Simulation summary

Ca₅Si₂N₆ in C2/c, No. 15, n-type carriers by HSE06+SOC -> highest power factor over relaxation time (300 K) 4.3 ×10¹⁰ W/(m K² s), highest power factor over relaxation time (600 K) 13 ×10¹⁰ W/(m K² s), highest power factor over relaxation time (900 K) 21 ×10¹⁰ W/(m K² s)
Ag₂UO₂(SeO₃)₂ in P2₁/c, No. 14 by DFT (r2SCAN) -> nearest neighbours (Se–O) 1.69 Å, nearest neighbours (U–O) 1.79 Å, nearest neighbours (Ag–O) 2.26 Å
La₂FePdO₆ in R3̄, No. 148, neutral La vacancy defect, 30-atom cell by MS1 (remark: not the ground state) -> density of states within about 0.4 eV of the Fermi level 0.048 states/eV per atom, spin polarisation near the Fermi level -4.13 %, net spin moment of the cell 15 μB, largest spin moment on one atom 3.989 μB
Fe₄GaAl₅ in P4/mmm, No. 123, no spin by optB86b-vdW (remark: doubtful: it includes the strain energy of another functional's geometry) -> energy relative to the ferromagnetic start 17.09 meV per Fe atom
LaPd₂BiSb in P4/nmm, No. 129 by DFT (r2SCAN) -> resistivity times mean free path along worst axis 28.8 ×10⁻¹⁶ Ω m²
PdUSe₄ in P2/m, No. 10 by r2SCAN+rVV10 -> formation energy -0.8 eV per atom
Zr₆CoGa₂ in P6̄2m, No. 189, neutral Co vacancy defect, Co-rich by DFT (r2SCAN) -> unrelaxed formation energy 1.65 eV, change of net moment 0.0 μB
Mn₂Ni₄PtPd in Pmmm, No. 47, +2.25% biaxial strain in the (001) plane by DFT (r2SCAN) -> volume 13 Å³ per atom
PdTi₅S₁₀ in P1̄, No. 2 by DFT (r2SCAN) -> plasma frequency 1.32 eV, rms Fermi velocity 2.75 ×10⁵ m/s, resistivity times mean free path 81.7 ×10⁻¹⁶ Ω m², lowest plasma frequency 1.17 eV, highest plasma frequency 1.46 eV, resistivity times mean free path along best axis 69.1 ×10⁻¹⁶ Ω m²
V₅S₈ (pentavanadium octasulfide) in C2/m, No. 12, +0.5% biaxial strain in the (100) plane by MACE-MPA-0 (machine-learned potential) -> energy relative to the unstrained cell 0.366 meV/atom, mean in-plane stress, positive in tension 0.694 GPa
KCr₅Se₈ in C2/m, No. 12 by DFT (r2SCAN) -> bulk modulus 51 GPa
Y₆PdAs₂Se₃ in C2/m, No. 12 by DFT (r2SCAN) -> volume 24 Å³ per atom
theta-tantalum mononitride in P6̄m2, No. 187 by r2SCAN, at 300 K with vibrations -> volume at 300 K with vibrations by r2SCAN 10.84 Å³ per atom; vs experiment: volume 10.78 Å³/atom (diffraction)
RaCeMn₂O₅ in P4/mmm, No. 123 by r2SCAN+U -> field gradient Vzz (Ra) 23.3 ×10²¹ V/m², field gradient's asymmetry (Ra) 0.03, field gradient Vzz (Mn) 1.35 ×10²¹ V/m², field gradient's asymmetry (Mn) 0.20, quadrupole coupling size (Mn) 10.8 MHz, highest NQR line (Mn) 3.21 MHz
FeBO3 in Pnma, at 600 K by r2SCAN+U -> frequency below which heat is carried in 100 nm grains (50%) 121 cm-1, frequency below which heat is carried in 100 nm grains (90%) 285 cm-1
K₂SrBe₂F₈ in R3̄m, No. 166, substitutional Ga impurity at the Be site, 1 in 8 by MACE-MPA-0 (machine-learned potential) -> substitution energy 4.4 eV
GeS(001) [Pnma]/HfO₂(110) [Fm3̄m] stack by r2SCAN+rVV10 with HSE06 band edges -> valence offset (film less substrate) 2.21 eV, conduction offset (film less substrate) -1.54 eV
Y₂Rh₅SnSi₂ in P4/mbm, No. 127 by DFT (r2SCAN) -> unscreened plasma energy of free electrons 3.78 eV, least unscreened plasma energy over polarisations 2.52 eV, lowest plasmon 17.87 eV, sunlight absorbed by an opaque piece 47 %, daylight through a 10 nm film 32 %, width of hyperbolic range 0.00 eV
Mg₂AgGa₂ in C2/m, No. 12 by DFT (r2SCAN) -> formation energy -0.1 eV per atom
Ir₂Rh₄Al₃Sn₃ in Pmmm, No. 47 by DFT (r2SCAN) -> density of states within about 0.4 eV of the Fermi level 0.374 states/eV per atom
Na₂LaBiTe₂S₂ in P2/m, No. 10 by WC (remark: doubtful: it includes the strain energy of another functional's geometry) -> energy of mixing from Na2LaBiTe4 and Na2LaBiS4 in the P2/m structure 29.44 meV/atom
SrCd4 in I4/mmm, on the lattice of SrIn4 by DFT-PBEsol -> lowest optical phonon at the zone centre (negative if imaginary) 26.78 cm⁻¹
NaInSe₂(101̄4) [R3̄m] with a ZnGa₂O₄(100) [Fd3̄m] overlayer by r2SCAN+rVV10 -> work of separation 1.08 J/m², shortest distance across 2.13 Å, interface dipole 2.15 eV
FeMoS₄Cl in P4/nmm, No. 129 by r2SCAN+rVV10 -> volume 25 Å³ per atom
Fe₃Ni₂(1 0 0) slab in P4/mmm, No. 123 by DFT (r2SCAN) -> surface energy 2.6 J/m²
CaZn(CO₃)₂ in P4̄, No. 81 by PBEsol ΔSCF, scaled to measurement -> estimated energy of Ce³⁺'s lowest 4f-5d absorption 3.79 eV
Ru3Ge in P21 by DFT (r2SCAN) -> formation energy -0.1 eV per atom
C₁₉H₁₄F₂O₅ in P1̄, No. 2 by r2SCAN+rVV10 -> electrons per atom (filled shells, C 2p) 2.6, band centre from the valence band top (filled shells, C 2p) -5.72 eV, electrons per atom (filled shells, H 1s) 0.7, band centre from the valence band top (filled shells, H 1s) -6.22 eV, electrons per atom (filled shells, O 2p) 4.3, band centre from the valence band top (filled shells, O 2p) -5.47 eV
TbAl₄ in Imma, No. 74 by DFT (r2SCAN) -> plasma frequency 3.99 eV, rms Fermi velocity 6.70 ×10⁵ m/s, resistivity times mean free path 22.8 ×10⁻¹⁶ Ω m², lowest plasma frequency 3.20 eV, highest plasma frequency 5.13 eV, resistivity times mean free path along best axis 15.0 ×10⁻¹⁶ Ω m²
Ba2GeTe4 in Ama2 by r2SCAN+rVV10 -> energy above hull 37 meV/atom, cohesive energy 3.88 eV/atom, density 5.26 g/cm³, formation energy with spin-orbit coupling -1.230 eV/atom
La3CuAg in Cmcm by DFT (r2SCAN) -> states at the Fermi level 0.89 per eV per atom
Cs₂CuPuI₆ in C2/m, No. 12 by hybrid DFT (HSE06) -> calculated least direct gap 2.59 eV